Computed values

C10H22O4 (P21/c)
functional: r²SCAN+rVV10
energy above the convex hull: 103 meV atom⁻¹
crystal binding energy relative to isolated atoms: 4.26 eV atom⁻¹
density: 1.29 g/cm3

CaLa4Y3Te8 (R-3m)
functional: r²SCAN+rVV10
ρλ along the worst axis: 19.5 ×10⁻¹⁶ Ω m²

YAl7N8 (Cm), zirconium substituting for yttrium
functional: r²SCAN with HSE06 band edges
remark: further charges may be stable
ZPL energy for hole capture by the 0 charge state: 4.06 eV
reorganization energy for hole capture by the q = 0 defect: 0.70 eV
mean phonon energy ħω for hole capture at q = 0: 85 meV
lower-bound Huang-Rhys factor for capture of a hole by the defect with charge 0: 8.3
classical barrier for nonradiative hole capture in charge state 0: 4.01 eV
luminescence peak if a centre of charge 0 captures a hole radiatively: 3.36 eV

Nb3MoIr4 (Pmmm)
functional: DFT (r2SCAN)
intensity reflection coefficient at 450 nm: 60 %
intensity reflection coefficient at 550 nm: 57 %
intensity reflection coefficient at 633 nm: 54 %
intensity reflection coefficient at 650 nm: 53 %

La2ThScNi4 (P21/m)
functional: DFT (r2SCAN)
formation energy per atom: -0.34 eV atom⁻¹

Na3NiO3 (P-1)
functional: r²SCAN+U
net spin moment: 0.00 μB per atom

cubic Cs2AgBiCl6
functional: B3LYP
theoretical direct gap Eg^dir: 4.23 eV

Ba2NiWO6 (Fm-3m)
functional: hybrid DFT (HSE06)
theoretical energy gap: 4.50 eV
experimental value: band gap 3.2 eV (powder, UV-visible diffuse reflectance)